Laboratory data

Experiments find that ZnIn2S4 (polytype IIa, P-3m1, Z = 2, 300 K) has a volume of the unit cell of 316.8 Å³. Experiment gives VN (Fm-3m, Z = 4, 293 K) a volume of the unit cell of 70.75 Å³. Experiments find that CsReO4 (Pnma, Z = 4, 295 K, neutron powder diffraction) has a volume of the unit cell of 491.9 Å³. Experiment gives MgTiO3 (geikielite, R-3, hexagonal axes, 30 atoms per cell, powder, 1163 K, high-temperature XRD) a volume of the unit cell of 316.3 Å³.